Computed values

We ran r2SCAN+rVV10 on sodium calcium antimonide (Na4CaSb2) [R-3m] and found that its E_f is -0.69 eV/atom.
We ran PBEsol on cristobalite-like BPO4 and found that its E_f is -2.41 eV/atom.
When CdZnSSe [P3m1] is calculated with r2SCAN+D3(BJ), the E_f is -0.80 eV/atom.
When RuPo2 [R3] is calculated with r2SCAN+rVV10, the E_f is -0.02 eV/atom.
When MnO3Cl [Cmc21] is calculated with PBE, the E_f is -0.99 eV/atom.
When NiV2S4 [C2/m] is calculated with r2SCAN, the E_f is -1.02 eV/atom.
When lanthanum nickel cobalt oxide (La2NiCoO6) [P2_1/c] is calculated with r2SCAN+U, the E_f is -2.51 eV/atom.
When PtF4 [C2/c] (no spin) is calculated with r2SCAN+rVV10, the E_f is -1.41 eV/atom. Measurements on PtF4 (Fdd2) find a formation enthalpy of -681.2 kJ/mol, or -1.412 eV per atom (at 298 K, by solution calorimetry).
We ran PBE on dolomite-type BaTi(BO3)2 [R-3] and found that its E_f is -2.81 eV/atom.
When protactinium uranium selenide (PaU2Se6) [P-62m] is calculated with HSE06, the E_f is -1.69 eV/atom.
When nickel silicide (Ni3Si) [Pm-3m] is calculated with LDA, the E_f is -0.53 eV/atom. In the lab, Ni3Si (Pm-3m) shows a formation enthalpy of -149 kJ/mol (298 K).
We ran r2SCAN+rVV10 on rubidium copper ruthenium oxide (RbCuRu2O6) [Cmcm] and found that its E_f is -1.17 eV/atom.
When the Na-Ba-Bi compound NaBaBi [F-43m] is calculated with r2SCAN, the E_f is -0.89 eV/atom.
When CaSnTe2 [P4/mmm] is calculated with PBE, the E_f is -0.97 eV/atom.
We ran r2SCAN on calcium thallium germanide (Ca5TlGe2) [I4/mcm] and found that its E_f is -0.65 eV/atom.
We ran PET-OMAD-S (machine-learned potential) on LuHf2B6 [R-3m] and found that its E_f is -0.91 eV/atom.
When Rh6BiSbAs3 [P-6m2] is calculated with PBE, the E_f is -0.38 eV/atom.
When SrMg2Sn2 [I4/mmm] is calculated with r2SCAN, the E_f is -0.51 eV/atom.
We ran r2SCAN+rVV10 on InOBr [Pmmn] and found that its E_f is -1.51 eV/atom.
When MoSSe [P3m1] is calculated with PW91 (remark: doubtful: it includes the strain energy of another functional's geometry), the E_f is -0.76 eV/atom.
We ran r2SCAN on barium iridium silicide (Ba2IrSi5) [Amm2] and found that its E_f is -0.49 eV/atom.
When HfZr2C2N [P3m1] is calculated with PBE (remark: doubtful: it includes the strain energy of another functional's geometry), the E_f is -1.35 eV/atom.
When SrCuSi2O6 [P-1] is calculated with r2SCAN, the E_f is -2.64 eV/atom.
When hafnium tantalum niobium nitride (HfTaNb2N4) [P4mm] is calculated with PET-OMat-S (machine-learned potential), the E_f is -1.17 eV/atom.